According to PET-OMAD-S (machine-learned potential), Nb$_{3}$Sb (space group Pm$\bar{3}$n) has a mean linear thermal expansion coefficient at 300 K of 8.023 10⁻⁶/K, a mean Grüneisen parameter at 300 K of 1.825, a heat capacity at constant pressure at 300 K of 95.96 J/(mol K) and an entropy at 298.15 K of 131.64 J/(mol K). When Nb0.75Sb0.25 (alloy, Pm-3n) is measured, the heat capacity is 24.45 J/(mol K) (300 K, heat-pulse calorimetry). At the a learned potential, harmonic, on a structure that the potential relaxed and DFT didn't level, NbZrBaKO$_{6}$ (space group F$\bar{4}$3m) shows a ratio of the lowest phonon gap's upper edge to its lower (1 if there is no gap) by a learned potential of 1.03, a zero-point energy by a learned potential of 56.8 meV per atom and a vibrational entropy at 298 K by a learned potential of 225 J/(mol K). According to r2SCAN+rVV10, harmonic, NaSbTeSe (space group R3m) has a ratio of the lowest phonon gap's upper edge to its lower (1 if there is no gap) by r2SCAN of 1, a zero-point energy by r2SCAN of 19.7 meV per atom, a vibrational entropy at 298 K by r2SCAN of 177.2 J/(mol K) and a harmonic heat capacity at 298 K by r2SCAN of 97.2 J/(mol K). According to DFT (PBEsol), Ag$_{4}$Sc (space group I4/m) has a lowest optical phonon at the zone centre (negative if imaginary) of 108.4 cm⁻¹, a mean linear thermal expansion coefficient at 300 K of 15.18 10⁻⁶/K, a mean Grüneisen parameter at 300 K of 2.187, a heat capacity at constant pressure at 300 K of 124.90 J/(mol K) and an entropy at 298.15 K of 192.45 J/(mol K). According to a learned potential, harmonic, at constant volume, on a structure that the potential relaxed and DFT didn't, CuPdH (space group P2$_{1}$3) (element: H) has a harmonic heat capacity at 298 K by a learned potential of 59.4 J/(mol K). At the PET-OMAD-S (machine-learned potential) level, ZnTe (P = 1.5 GPa) shows a mean linear thermal expansion coefficient at 300 K of 6.484 10⁻⁶/K, a mean Grüneisen parameter at 300 K of 0.743, a heat capacity at constant pressure at 300 K of 48.08 J/(mol K) and an entropy at 298.15 K of 80.66 J/(mol K). In the lab, ZnTe (F-43m) at ambient pressure shows a linear thermal expansion coefficient of 8.2 10⁻⁶/K (300 K). In the lab, ZnTe (sphalerite, F-43m) at ambient pressure shows a heat capacity of 51 J/(mol K) (298 K). In the lab, ZnTe (zincblende, F-43m) at ambient pressure shows a Grüneisen parameter of 0.07 (low-temperature limit, from thermal expansion) and a standard entropy of 77.8 J/(mol K) (298 K). At the PET-OMAD-S (machine-learned potential) level, ordered Mg$_{0.75}$Cd$_{0.25}$Te (space group Cm) shows a mean linear thermal expansion coefficient at 300 K of 3.068 10⁻⁶/K, a mean Grüneisen parameter at 300 K of 0.287, a heat capacity at constant pressure at 300 K of 47.46 J/(mol K) and an entropy at 298.15 K of 83.24 J/(mol K). According to PET-OMAD-S (machine-learned potential), Al$_{2}$NiMo (space group Fm$\bar{3}$m) has a lowest optical phonon at the zone centre (negative if imaginary) of 177.2 cm⁻¹, a mean linear thermal expansion coefficient at 300 K of 11.57 10⁻⁶/K, a mean Grüneisen parameter at 300 K of 1.995, a heat capacity at constant pressure at 300 K of 91.56 J/(mol K) and an entropy at 298.15 K of 112.36 J/(mol K). At the DFT (PBEsol) level, rock-salt TaC (space group Fm$\bar{3}$m) (P = 2.5 GPa) shows a mean linear thermal expansion coefficient at 300 K of 5.091 10⁻⁶/K, a mean Grüneisen parameter at 300 K of 1.943, a heat capacity at constant pressure at 300 K of 37.06 J/(mol K) and an entropy at 298.15 K of 40.96 J/(mol K). In the lab, TaC (Fm-3m) at ambient pressure shows a linear thermal expansion coefficient of 6.3 10⁻⁶/K (mean) and a heat capacity of 36.8 J/(mol K) (298.15 K). In the lab, TaC (NaCl type, Fm-3m) at ambient pressure shows a standard entropy of 10.13 cal/(mol K) (298 K). At the DFT (PBEsol) level, Zn$_{2}$BaP$_{2}$ (space group I4/mmm) shows a lowest optical phonon at the zone centre (negative if imaginary) of 71.51 cm⁻¹, a mean linear thermal expansion coefficient at 300 K of 16.88 10⁻⁶/K, a mean Grüneisen parameter at 300 K of 1.640, a heat capacity at constant pressure at 300 K of 120.10 J/(mol K) and an entropy at 298.15 K of 177.95 J/(mol K). At the a learned potential, harmonic, on a structure that the potential relaxed and DFT didn't level, CoLiP (space group P4/nmm) shows a ratio of the lowest phonon gap's upper edge to its lower (1 if there is no gap) by a learned potential of 1.05, a zero-point energy by a learned potential of 52.2 meV per atom and a vibrational entropy at 298 K by a learned potential of 63.6 J/(mol K). According to PET-OMAD-S (machine-learned potential), 3R delafossite CuYO$_{2}$ has a lowest optical phonon at the zone centre (negative if imaginary) of 139.1 cm⁻¹, a mean linear thermal expansion coefficient at 300 K of 2.732 10⁻⁶/K, a mean Grüneisen parameter at 300 K of 0.440, a heat capacity at constant pressure at 300 K of 81.28 J/(mol K) and an entropy at 298.15 K of 93.56 J/(mol K). At the a learned potential, quasi-harmonic to first order, at constant pressure, on a structure that the potential relaxed and DFT didn't level, Ni$_{3}$Si$_{7}$P$_{10}$ (space group Pmm2) shows a heat capacity at constant pressure at 300 K by a learned potential of 406 J/(mol K). According to r2SCAN+rVV10, harmonic, at constant volume, CaSrRbCl$_{5}$ (space group Ima2) has a harmonic heat capacity at 298 K by r2SCAN of 191.2 J/(mol K). According to DFT (PBEsol), TaP (space group I4$_{1}$md) (P = 2 GPa) has a lowest optical phonon at the zone centre (negative if imaginary) of 145.3 cm⁻¹, a mean linear thermal expansion coefficient at 300 K of 4.824 10⁻⁶/K, a mean Grüneisen parameter at 300 K of 1.407, a heat capacity at constant pressure at 300 K of 43.12 J/(mol K) and an entropy at 298.15 K of 47.52 J/(mol K). At the PET-OMAD-S (machine-learned potential) level, RuVSi (space group F$\bar{4}$3m) shows a lowest optical phonon at the zone centre (negative if imaginary) of 232.7 cm⁻¹, a mean linear thermal expansion coefficient at 300 K of 8.152 10⁻⁶/K, a mean Grüneisen parameter at 300 K of 1.977, a heat capacity at constant pressure at 300 K of 68.73 J/(mol K) and an entropy at 298.15 K of 82.23 J/(mol K).